Calculated properties

crystal, space group, system, theory, remark, result, lab value
WO2Cl2, Pmc21, -, r2SCAN+rVV10 shifted to the HSE06 gap, -, refractive index at 589 nm (along a) 2.34; refractive index at 589 nm (along b) 2.02; refractive index at 589 nm (along c) 2.06, -
K2Na4Be2O5, P42/mnm, -, DFT (r2SCAN), -, highest phonon frequency 1012 cm-1; highest longitudinal phonon frequency at gamma 1012 cm-1; mean phonon frequency 344 cm-1; Debye temperature of the mean phonon frequency 659 K; widest phonon gap 189 cm-1; zero point energy 63.9 meV/atom, -
NbVRh₆, No. 187, -, DFT (PBEsol), -, volume 13.7 Å³ per atom, -
indium(101)/gallium phosphate (011̄2) stack, -, -, r2SCAN+rVV10, this method failed a lab check: a work of adhesion's change between two substrates, work of separation 0.46 J/m²; work of adhesion (at most twice the metal's surface energy) 0.46 J/m²; contact angle 96 degrees, -
InPaV₂O₈, No. 82, -, DFT (r2SCAN), -, other spins edge below the valence band top 2.56 eV; other spins edge above the conduction band bottom 0.46 eV, -
P63/mcm Sc5Si3(0001) on P63mc AlN(10-10), -, -, r2SCAN+rVV10, -, shortest distance across 2.06 Å; interface dipole -0.864 eV, -
monoclinic ZrO₂, -, uniaxially strained by -4.5% along [001], mBJ, -, calculated band gap 4.88 eV, unstrained ZrO2 (P21/c): band gap 5.5 eV
"a-Ge–Sb–Se (9 at.% Ge, 15 at.% Sb and 76 at.% Se)", -, -, a learned potential, -, density 4.523 g/cm³; number density 32.112 atoms/nm³, -
ScRh₃, No. 194, -, hybrid DFT (HSE06), -, bulk modulus 206 GPa, -
Al₂BAs₃, No. 44, -, PBEsol+D3, -, calculated smallest direct gap 0.871 eV, -
CoRh₃As₄P₄, No. 1, -, rev-vdW-DF2, doubtful, electron effective mass 1.08 electron masses, -
CaTi2Pt2, I4/mmm, -, DFT (r2SCAN), -, elastic constant (C11) 191 GPa; elastic constant (C12) 84.4 GPa; elastic constant (C13) 97.0 GPa; elastic constant (C33) 168 GPa; elastic constant (C44) 39.3 GPa; elastic constant (C66) 49.2 GPa, -
ScZrTi, No. 187, -, DFT (r2SCAN), -, field gradient Vzz (Sc) -0.54 ×10²¹ V/m²; field gradient's asymmetry (Sc) 0.00; quadrupole coupling size (Sc) 2.86 MHz; highest NQR line (Sc) 0.613 MHz; field gradient Vzz (Zr) -5.69 ×10²¹ V/m²; field gradient's asymmetry (Zr) 0.00, -
HgCd₅S₂Te₄, No. 156, -, TASK, -, hole mass (harmonic mean over directions) 0.295 m_e, -
CuZnP₂O₇, No. 2, -, r2SCAN+U, -, "electrons per atom (filled shells, Cu 3d) 9.2; band centre from the valence band top (filled shells, Cu 3d) -3.12 eV; electrons per atom (filled shells, Zn 3d) 10; band centre from the valence band top (filled shells, Zn 3d) -3.72 eV; electrons per atom (filled shells, P 3p) 1.1; band centre from the valence band top (filled shells, P 3p) -5.61 eV", -
Y₄ScCu₅, No. 123, "(101) surface, 13.3 Å thick film", DFT (PBEsol), -, surface energy 1.56 J/m², -
C₃₀H₄₀Br₂O₂S₂, No. 2, -, r2SCAN+rVV10, -, energy above hull 132 meV/atom; cohesive energy 4.59 eV/atom; density 1.56 g/cm³, -
SrCo₃B, No. 74, -, MACE-MPA-0 (machine-learned potential), -, formation energy 0.04 eV per atom, -
Sr2NiPd2, Immm, -, DFT (r2SCAN), -, field gradient Vzz (Sr) -5.11 ×10²¹ V/m²; field gradient's asymmetry (Sr) 0.76; quadrupole coupling size (Sr) 37.7 MHz; highest NQR line (Sr) 5.98 MHz; field gradient Vzz (Ni) -1.14 ×10²¹ V/m²; field gradient's asymmetry (Ni) 0.43, -
orthorhombic MgSiN2, Pna21, (100) surface, r2SCAN+rVV10, -, surface ionization energy 4.94 eV, -
Zr₃TaC₄, No. 65, -, DFT (r2SCAN), -, rms displacement along one axis at 298 K (Zr) 0.049 Å; rms displacement along one axis at 298 K (Ta) 0.053 Å; rms displacement along one axis at 298 K (C) 0.059 Å, -
AgCuTl2Te4, I-4, -, PET-MAD-S 1.6 (machine-learned potential), -, lowest optical phonon at the zone centre (negative if imaginary) 37.90 cm⁻¹; mean lattice thermal conductivity at 300 K 2.777 W/(m K); lattice thermal conductivity across the c axis at 300 K 2.777 W/(m K); lattice thermal conductivity along the c axis at 300 K 2.777 W/(m K); mean lattice thermal conductivity at 300 K with a single isotope of each element 2.787 W/(m K), -
Sc6FeP2, Pmc21, -, DFT (r2SCAN), -, log moment slope with log volume 1.62; hydrostatic bulk modulus 82.5 GPa, -
BaLaMnNbO₆, No. 1, -, r2SCAN+U, -, "rms displacement at 298 K (Mn, a) 0.075 Å; rms displacement at 298 K (Mn, b) 0.077 Å; rms displacement at 298 K (Mn, c) 0.077 Å; rms displacement at 298 K (Nb, a) 0.062 Å; rms displacement at 298 K (Nb, b) 0.064 Å; rms displacement at 298 K (Nb, c) 0.063 Å", -